Calculated properties

Ge2 Rb2 Se5 in C2/c, temperature: 200; r2SCAN+rVV10; highest principal lattice thermal conductivity (LTC) at 200 K from an r2SCAN phonon BTE calculation: 0.41 W/(m K); r2SCAN-BTE orientationally averaged lattice thermal conductivity at 200 K in the isotopically pure limit: 0.32 W/(m K); four-phonon scattering rate of heat-carrying phonons normalized to their total rate at 200 K (Boltzmann equation, r2SCAN functional): 15 %; κ-weighted median phonon MFP (r2SCAN, BTE, 200 K): 12.0 nm; lattice contribution to the thermal conductivity along a at 200 K (Boltzmann transport, r2SCAN functional): 0.36 W/(m K); lattice thermal conductivity along the b axis at 200 K (BTE, r2SCAN): 0.27 W/(m K)
Br1 F2 Li1 in C2; r²SCAN; calculated electronic band gap: 2.8 eV
Cu3 Gd1 O6 in C2/m, element: Li; r²SCAN; calculated band gap after filling with lithium: 0.27 eV
O7 Te1 Th1 W1 in P2_1/c; an optimally tuned hybrid (PBE-based, with a spin-orbit correction); calculated direct–fundamental bandgap difference (optimally tuned hybrid functional): 0.00 eV
rock-salt TaC in Fm-3m; LDA; C44: 185.8 GPa; polycrystalline Poisson's ratio ν (Hill average): 0.231; polycrystalline longitudinal elastic wave velocity vl: 6.748 km/s; transverse wave speed cT in a polycrystalline solid: 3.991 km/s; Debye temperature ΘD from the average sound velocity: 595.0 K [expt.: C44 153 GPa (B1, single crystal, ultrasonics), Poisson's ratio 0.24 (face centered cubic), Debye temperature 616 K (calorimetric, per gram-atom of alloy, low-temperature heat capacity)]
HfTaN2 in P-6m2; r²SCAN; N(E) within ~0.2 eV of EF: 0.317 states/eV per atom; average Fermi velocity: 5.003 10⁵ m/s; direction-averaged ωp: 4.472 eV; free-carrier plasma energy in the ab plane: 3.655 eV; c-axis Drude plasma frequency: 5.769 eV; product of resistivity and electron mean free path, averaged over directions: 13.46 10⁻¹⁶ Ω m²
Co1 Fe3 Lu1 Y1 in R3m, double counting: fixed, kelvin: 600; PBEsol+DMFT at 600 K with a fixed double counting, paramagnetic; DMFT gap in the paramagnetic phase: 0.0 eV; DFT+DMFT mass enhancement factor: 2.8; Sommerfeld parameter γ per f.u. in dynamical mean-field theory (DMFT): 80.9 mJ/(mol K²); maximum single-axis long-lived local moment of the paramagnetic phase from DMFT: 1.4 μB; largest instantaneous local magnetic moment along one axis from DMFT: 2.21 μB
Co2 Mo1 Ru1 in P4/mmm; GGA-PBE; formation energy per atom: 0.0 eV per atom
Bi1 Br2 Ca1 in R-3m; r2SCAN+rVV10; formation energy per atom: -1.7 eV per atom
alpha-quartz silicon(IV) oxide, uniaxially strained by +1.2% along [0001]; PBEsol+D3; energy relative to the unstrained structure: 0.648 meV per atom; stress along the uniaxial loading direction (positive for tension): 1.505 GPa
hydrogen iodide in C2/c; r2SCAN+rVV10; average volume per atom: 28 Å^3/atom [expt.: volume 28.91 Å³/atom (diffraction)]
Bi2 I1 Lu1 O4 in P4/mmm; r2SCAN+rVV10; magnetization M: 0.0 Bohr magnetons per atom